Simulation summary

Within r²SCAN + SOC, hole transport in tetragonal ordered Mg₀.₂₅Hg₀.₅Cd₀.₂₅Te [#121] (remark: The undoped crystal's own electrons and holes change the coefficient by 10 μV/K or more up to 10¹⁸ per cm³ at 600 K and up to 10¹⁹ at 900 K, and the second set's often at heavier doping and lower temperature too. Those values, of which some even have their sign reversed, hang on the gap, and on giving electrons and holes the same relaxation time. r2SCAN usually makes a gap too narrow. HSE06 gives these bands a gap of 0.85 eV) is found to have a Seebeck coefficient (1e+18 cm⁻³ doping, 600 K) of 532 μV/K, a Seebeck coefficient (1e+19 cm⁻³ doping, 600 K) of 369 μV/K, a Seebeck coefficient (1e+20 cm⁻³ doping, 600 K) of 185 μV/K and a Seebeck coefficient (1e+21 cm⁻³ doping, 600 K) of 65 μV/K.
Within r²SCAN+rVV10, triclinic C₂₄H₂₆N₂O₂Si₂ [#2] is found to have a conduction-band effective mass at 4° from the a axis of 2.9 m₀ and an electron effective mass at 11° from the normal to the ab plane of 11 m₀.
triclinic Ba₇LaBi₂Se₄ [#1] (well-separated dopants) was studied in DFT-r2SCAN, where its mean density of states in a window of roughly ±0.4 eV centred on E_F equals 0.699 states/eV per atom and its pair interaction energy (negative = attractive) equals -0.106 eV.
Within MACE-MPA-0 (machine-learned potential), trigonal ordered MgS₀.₅Se₀.₂₅Te₀.₂₅ [#156] (biaxially strained by -2% in the (0001) plane) is found to have a cell volume per atom of 26 Å^3/atom.
Within DFT-r2SCAN, AgHg2InTe4 [I-42m] is found to have a MFP below which phonons contribute 50% of κ_lat at 300 K (r²SCAN, BTE) of 43.0 nm and a four-phonon contribution to the total scattering rate of heat-carrying phonons at 300 K (BTE, r2SCAN) of 40.0 %.
Within HSE06 + SOC, holes in Bi3CuS5 [C2/m] is found to have a maximum power factor per unit relaxation time (PF/τ) at 300 K of 8.1 ×10¹⁰ W/(m K² s), a maximum power factor per unit relaxation time (PF/τ) at 600 K of 19 ×10¹⁰ W/(m K² s) and a maximum power factor per unit relaxation time (PF/τ) at 900 K of 29 ×10¹⁰ W/(m K² s).
Within r²SCAN+rVV10, triclinic C₁₉H₁₅NO₂S [#2] is found to have a formation energy relative to the convex hull of 204 meV/atom, an energy of cohesion of 5.21 eV/atom and a ρ of 1.45 g/cm^3.
Within r²SCAN+U, monoclinic Cs₂UI₄F₂ [#12] is found to have a saturation magnetic polarisation J_s of 0.060 T.
Within r²SCAN+rVV10, monoclinic PtAlTe₄ [#12] is found to have an unscreened free-carrier plasma energy ħω_p of 3.14 eV, a lowest bare plasma energy over all polarisations of 2.57 eV, a lowest volume plasmon energy E_p of 17.92 eV, a solar-weighted absorptance of an optically thick sample of 48 %, a visible transmittance T_vis at a film thickness of 10 nm of 21 % and a hyperbolic spectral bandwidth Δ(ħω) of 0.00 eV.
hexagonal Cs2NaFeF6 [R-3m] (at 300 K) was studied in r²SCAN+U, where its Λ_median of heat-carrying phonons equals 19 nm, its v_median of heat-carrying phonons equals 1.9 km s⁻¹ and its median heat-carrier lifetime equals 7.9 ps.
Within r²SCAN shifted to the HSE06 gap, Sr3MgH8 [P63mc] is found to have a n_⊥c (λ = 589 nm) of 2.04 and a c-axis refractive index at 589 nm of 2.06.
Within DFT-r2SCAN, hexagonal LiRh [#187] is found to have an unscreened free-carrier plasma energy ħω_p of 6.97 eV, a lowest bare plasma energy over all polarisations of 0.52 eV, a lowest volume plasmon energy E_p of 8.37 eV, a localized surface plasmon resonance quality factor −ε_1/ε_2 at 633 nm of 0.59 and a solar-weighted absorptance of an optically thick sample of 33 %.
Within HSE06 + SOC, hole transport in monoclinic Sr₂BiSbO₆ [#12] is found to have a Seebeck coefficient (1e+18 cm⁻³ doping, 600 K) of 682 μV/K, a Seebeck coefficient (1e+19 cm⁻³ doping, 600 K) of 484 μV/K, a Seebeck coefficient (1e+20 cm⁻³ doping, 600 K) of 288 μV/K and a Seebeck coefficient (1e+21 cm⁻³ doping, 600 K) of 107 μV/K.
monoclinic RbTaOI₄ [#5] was studied in HSE06+D3(BJ) (remark: doubtful), where its electron effective mass m* equals 1.34 m₀.
Within dielectric-dependent PBE0, GaN with an a-Al₀.₇Hf₀.₃ON₀.₄₃ overlayer (remark: a learned potential made the glass) is found to have a theoretical insulator band gap of 5.059 eV.
Within r²SCAN+rVV10, orthorhombic La₃YSe₄ [#65] is found to have a closest Y–Se contact distance of 2.91 angstrom and a closest La–Se contact distance of 3.00 angstrom.
Y6Mg5In [Cmmm] was studied in DFT-r2SCAN, where its perceptual lightness L* equals 78, its colour parameter a* equals 1, its CIELAB b* (+ yellow, − blue) equals 0.00 and its chroma C* equals 1.
CaAu2Al3 [C2/m] was studied in DFT-r2SCAN, where its Au 5d PDOS per atom integrated over occupied states equals 9.6, its Au 5d-band center vs. E_F (occupied states) equals -5.70 eV, its Al 3p PDOS per atom integrated over occupied states equals 2.5 and its Al 3p-band center vs. E_F (occupied states) equals -3.53 eV.
Within DFT-r2SCAN, tetragonal Sr₂ScPd₇P₃ [#119] is found to have an abs(C_Q) for Sc of 3.10 MHz and a highest-frequency Sc NQR line of 0.664 MHz.
Within DFT-r2SCAN, monoclinic Ba₈PdPt₂Au [#10] (remark: metallic, and in good metals electrons carry most of the heat) is found to have a K/G of 2.43, a longitudinal speed of sound of 2.47 km s⁻¹, a sound velocity v_T (shear mode) of 1.27 km s⁻¹, a mean sound velocity v_m of 1.43 km s⁻¹, a Debye temperature of 119 K and a theoretical minimum κ_L of 0.22 W/mK.
a monoclinic AlPO₄·2H₂O(010) slab [#14] (H termination above O and OH) was studied in DFT-r2SCAN, where its theoretical band gap at the surface equals 6.17 eV.
beta-Mg₂P₂O₇ was studied in DFT-r2SCAN, where its theoretical band-gap energy equals 6.4 eV.
A small electron polaron in tetragonal ZnGa₂GeN₄ [#121] was studied in DFT-r2SCAN (remark: no self-trapped carrier was found), where its trapping energy equals 0.00 eV.
Au4SnP10 [R3m] was studied in DFT-r2SCAN, where its N(E_F) including spin-orbit coupling equals 0.03 per eV per atom.
Within DFT-HSE06, rhombohedral KInF₃ [#146] is found to have an electron effective mass m* of 0.72 m₀.
SrPbCu2P2 [P-3m1] (on the lattice of SrPbCu2As2) was studied in DFT-r2SCAN, where its lowest Γ-point phonon frequency excluding acoustic modes (imaginary reported as negative) equals 37.54 cm-1.
tetragonal NbP [#109] was studied in DFT-r2SCAN (remark: without LO-TO splitting), where its top zone-centre optical mode equals 390 cm-1. As measured, it has a highest zone-centre phonon of 391 cm⁻¹ (single crystal, Raman at room temperature).
trigonal BaLaZn₂Si₂ [#164] (biaxially strained by -2% in the (0001) plane) was studied in DFT-PBEsol, where its lowest Γ-point phonon frequency excluding acoustic modes (imaginary reported as negative) equals 73.93 cm-1.
trigonal YIr₂O₆ [#162] was studied in Boltzmann equation in r²SCAN (remark: without scattering by spins), where its max-to-min anisotropy ratio of the phonon thermal conductivity at 300 K from r²SCAN BTE calculations equals 1.59, its smallest principal value of the lattice thermal conductivity tensor at 300 K from the Boltzmann transport equation with r²SCAN equals 7.09 W/mK and its average lattice thermal conductivity at 300 K (r2SCAN) equals 9.9 W/mK.
Within r²SCAN with HSE06 band edges, the Hf₂Ga–CdTe(001) interface (remark: this method failed its lab check) is found to have an n-type Schottky barrier height of 0.78 eV and a p-type Schottky barrier height of 0.47 eV.
a monoclinic La₂ScCrS₆(010) slab [#14] (S termination above S and La) was studied in DFT-r2SCAN, where its energy of filled surface states above the top of the valence band equals 0.29 eV and its directionally averaged tensile surface stress equals 0.4 N/m.
La2Au5Al8Si2 [Cmmm] was studied in DFT-r2SCAN, where its V_zz(La) equals 5.80 ×10²¹ V/m², its abs(C_Q) for La equals 28.9 MHz, its highest-frequency La NQR line equals 6.19 MHz, its V_zz(Si) equals 3.03 ×10²¹ V/m² and its asymmetry parameter η of the Si EFG tensor equals 0.19.